First-principles data

r2SCAN meta-GGA run on cubic HfAuAl (F-43m, No. 216) finished: heat capacity at constant volume (50 K) = 21.9 J/(mol K), heat capacity at constant volume (100 K) = 46.5 J/(mol K), heat capacity at constant volume (200 K) = 64.8 J/(mol K), heat capacity at constant volume (298 K) = 69.9 J/(mol K), heat capacity at constant volume (600 K) = 73.5 J/(mol K), heat capacity at constant volume (1000 K) = 74.4 J/(mol K)
PBEsol+DMFT run on orthorhombic ZrTiMn2Co2 (Imm2, No. 44), superlattice, 1/1 stacking finished: Sommerfeld coefficient = 34.056 mJ/(mol K²)
r²SCAN+rVV10 run on amorphous Zr72Si21Al7 oxide (remark: a learned potential made the glass) finished: S_vib(300 K) = 2.09 k_B per atom, ZPVE = 77.1 meV per atom
r2SCAN meta-GGA run on hexagonal Sc4PbC2Bi (P-6m2, No. 187) finished: hull distance = 0.0 meV per atom, energy of cohesion = 5.32 eV per atom, N(E_F) = 0.43 per eV per atom, bare linear specific-heat coefficient γ_b = 8.16 mJ/(mol K²), mass density = 6.84 g/cm3, ΔH_f (incl. SOC) = -0.762 eV per atom
r2SCAN meta-GGA run on orthorhombic Ca3Rh6Sn5 (Pmmn, No. 59) finished: hull distance = 13 meV per atom, energy of cohesion = 4.58 eV per atom, N(E_F) = 0.34 per eV per atom, bare linear specific-heat coefficient γ_b = 11.1 mJ/(mol K²), mass density = 7.64 g/cm3, ΔH_f (incl. SOC) = -0.639 eV per atom
r²SCAN+rVV10 run on amorphous In75Zn13Ge12 oxide (remark: a learned potential made the glass) finished: S_vib(300 K) = 2.67 k_B per atom, ZPVE = 62.1 meV per atom
r2SCAN meta-GGA run on tetragonal Ti3Ni2Rh (P4/mmm, No. 123) finished: hull distance = 66 meV per atom, energy of cohesion = 5.29 eV per atom, N(E_F) = 0.85 per eV per atom, bare linear specific-heat coefficient γ_b = 12.06 mJ/(mol K²), mass density = 7.24 g/cm3
r²SCAN+rVV10 run on CrPS4 (C2/m) finished: heat capacity at constant volume (50 K) = 21.6 J/(mol K), heat capacity at constant volume (100 K) = 59.4 J/(mol K), heat capacity at constant volume (200 K) = 105.6 J/(mol K), heat capacity at constant volume (298 K) = 125.4 J/(mol K), heat capacity at constant volume (600 K) = 142.8 J/(mol K), heat capacity at constant volume (1000 K) = 147.0 J/(mol K)
r2SCAN meta-GGA run on orthorhombic TmPS (Pnma, No. 62) finished: phonon entropy S_ph(50 K) = 7.5 J/(mol K), phonon entropy S_ph(100 K) = 25.8 J/(mol K), phonon entropy S_ph(200 K) = 60.6 J/(mol K), phonon entropy S_ph(298 K) = 86.1 J/(mol K), phonon entropy S_ph(600 K) = 135.6 J/(mol K), phonon entropy S_ph(1000 K) = 173.1 J/(mol K)
r²SCAN+rVV10 run on trigonal SnSiSe3 (P-31m, No. 162) finished: hull distance = 49 meV per atom, energy of cohesion = 3.72 eV per atom, N(E_F) = 0.38 per eV per atom, bare linear specific-heat coefficient γ_b = 4.50 mJ/(mol K²), mass density = 4.99 g/cm3, ΔH_f (incl. SOC) = -0.440 eV per atom
r2SCAN meta-GGA run on trigonal CaMg2P2 (P-3m1, No. 164) finished: lowest q = 0 optical phonon frequency ν_opt (minus sign if imaginary) = 169.2 cm^-1, average linear thermal expansion coefficient at 300 K = 11.84 ppm/K, basal-plane linear expansion coefficient α_⊥ at 300 K = 10.05 ppm/K, α_c at 300 K = 15.41 ppm/K, Grüneisen parameter at 300 K = 1.275, heat capacity C_p at 300 K = 112.70 J/(mol K)
r2SCAN meta-GGA run on cubic Eu3Ir4Ge4 (I-43m, No. 217) finished: hull distance = 7 meV per atom, energy of cohesion = 5.36 eV per atom, N(E_F) = 0.76 per eV per atom, bare linear specific-heat coefficient γ_b = 19.8 mJ/(mol K²), mass density = 11.24 g/cm3, ΔH_f (incl. SOC) = -0.757 eV per atom
r2SCAN meta-GGA run on SrMoO4 (Cmcm) finished: lowest q = 0 optical phonon frequency ν_opt (minus sign if imaginary) = 33.97 cm^-1, average linear thermal expansion coefficient at 300 K = 12.58 ppm/K, Grüneisen parameter at 300 K = 0.960, heat capacity C_p at 300 K = 116.22 J/(mol K), absolute entropy at 298.15 K = 145.08 J/(mol K); vs measured: SrMoO4 (I41/a): linear thermal expansion coefficient 11.5 10⁻⁶/K (powder, 298 to 1273 K, high-temperature X-ray diffraction), Grüneisen parameter 1.034 (Hill average from single-crystal elastic constants, ultrasonic pulse), heat capacity 116.7 J/(mol K) (298.15 K, low-temperature calorimetry); SrMoO4 (tetragonal, I41/a): standard entropy 128.9 J/(mol K) (298 K)
r²SCAN+rVV10 run on Si0.7Ca0.24B0.06O1.346N0.256 glass (remark: a learned potential made the glass) finished: S_vib(300 K) = 1.79 k_B per atom, ZPVE = 98.1 meV per atom
r2SCAN meta-GGA run on monoclinic Ca3ZnGe3 (C2/m, No. 12) finished: hull distance = 29 meV per atom, energy of cohesion = 3.44 eV per atom, N(E_F) = 0.21 per eV per atom, bare linear specific-heat coefficient γ_b = 3.43 mJ/(mol K²), mass density = 4.19 g/cm3
r2SCAN meta-GGA run on orthorhombic NbFeRuPt (Pmmm, No. 47) finished: hull distance = 55 meV per atom, energy of cohesion = 6.14 eV per atom, N(E_F) = 0.46 per eV per atom, bare linear specific-heat coefficient γ_b = 4.32 mJ/(mol K²), mass density = 12.67 g/cm3, ΔH_f (incl. SOC) = -0.370 eV per atom